Computed values

GeBrCl (#62) by HSE06 => calculated electronic band gap 2.37 eV
AgPbBiSe3 (#156) by r²SCAN+rVV10 => calculated electronic band gap 0.57 eV; vs experiment: AgPbBiSe3 (cubic, Fm-3m): band gap = 0.48 eV
rocksalt KCl (#225) by r²SCANh => calculated electronic band gap 6.65 eV; vs experiment: band gap = 8.4 eV (direct)
BaS3 (#113), (110) in-plane biaxial strain of -3%, no out-of-plane cell relaxation by WC => calculated electronic band gap 1.20 eV; vs experiment: BaS3 (P-421m): optical gap = 2.6 eV (give or take 0.1, at room temperature, from a Tauc plot of transmittance, on a polycrystalline film)
BaGaGeH (#156) by DD-r²SCANH with spin-orbit coupling => calculated electronic band gap 0.81 eV
Pb3TiO6 (#8) by HSE06 => calculated electronic band gap 2.58 eV
alpha-SnSe by HSE06 => calculated electronic band gap 0.94 eV; vs experiment: band gap = 0.9 eV (orthorhombic)
alpha-OsP4 (#14) by HSE06 => calculated electronic band gap 1.26 eV; vs experiment: band gap = 0.4 eV (r, CdP4 type, powder, 300 to 500 K, thermal gap, twice the resistivity activation energy, resistivity vs temperature)
BN (F-43m), -3% uniaxial strain along [110] by HSE06 => calculated electronic band gap 5.51 eV; vs experiment: unstrained BN (cubic, F-43m): band gap = 6.0 eV (uncertainty 0.5 eV, X-ray emission spectra)
BaPbMo2O8 (I-4) by HSE06@PBE => calculated electronic band gap 4.49 eV
VNbCB (#156), constrained to the VNbCN lattice by PBEsol => calculated electronic band gap 0.00 eV
Al3AsSb2 (#156), uniaxial [0001] strain of +3%, laterally clamped by HSE06@PBE => calculated electronic band gap 0.93 eV
KLa2CuS4 (Cmcm) by HSE06 => calculated electronic band gap 2.05 eV
LiGaBr4 (#82) by HSE06 => calculated electronic band gap 4.89 eV
SrAuF (#129) by r²SCAN => calculated electronic band gap 1.13 eV
NaMg3InTe5 (C2221) by DD-r²SCANH with spin-orbit coupling => calculated electronic band gap 2.95 eV
ordered Cs0.5Li0.5N3 (#63) by G0W0 with spin-orbit coupling => calculated electronic band gap 6.81 eV
α-ZrNI, start: r²SCAN by GW (G0W0@r²SCAN) => calculated electronic band gap 2.79 eV
RbHIBr (#46) by HSE06 => calculated electronic band gap 4.92 eV
Cu2MgGeSe4 (I-4) by HSE06 => calculated electronic band gap 1.30 eV
CaNbO3(OH) (#29) by HSE06 => calculated electronic band gap 4.82 eV
BaHfTe4 (#12) by HSE06 => calculated electronic band gap 0.00 eV
monoclinic Ba2BiTaO6 by DD-r²SCANH with spin-orbit coupling => calculated electronic band gap 3.49 eV; vs experiment: Ba2BiTaO6 (R-3): band gap = 3.2 eV (film, 40 nm, optical absorption)
LiGa2Al (#123) by PBEsol => calculated electronic band gap 0.00 eV
NaN3 (#166) by HSE06@PBE => calculated electronic band gap 5.29 eV
Au2S (#224), (001) in-plane biaxial strain of -1% by PW91 => calculated electronic band gap 1.81 eV
ZrTaC2 (#166), ε_[0001] = -1.2%, uniaxial by PW91 => calculated electronic band gap 0.00 eV
rocksalt BaO, at 1.5 gigapascals by GW (G0W0@PBEsol) => calculated electronic band gap 3.15 eV; vs experiment: BaO (NaCl structure, Fm-3m) at ambient pressure: band gap = 3.98 eV (2 K, direct, at X)
zincblende ZnS (#216), (001) in-plane biaxial strain of +1.5% by LDA => calculated electronic band gap 1.99 eV; vs experiment: unstrained ZnS (cubic, F-43m): band gap = 3.8 eV (single crystal)
beta-LiAsSe2, (010) face, 8.1 Å thick by PW91 => calculated electronic band gap 0.75 eV; vs experiment: bulk LiAsSe2 (Cc): band gap = 1.11 eV (powder)
ZnSnF6 (#148) by HSE06 => calculated electronic band gap 6.36 eV
SrCa2MgSi2 (Pmc21) by HSE06 => calculated electronic band gap 0.60 eV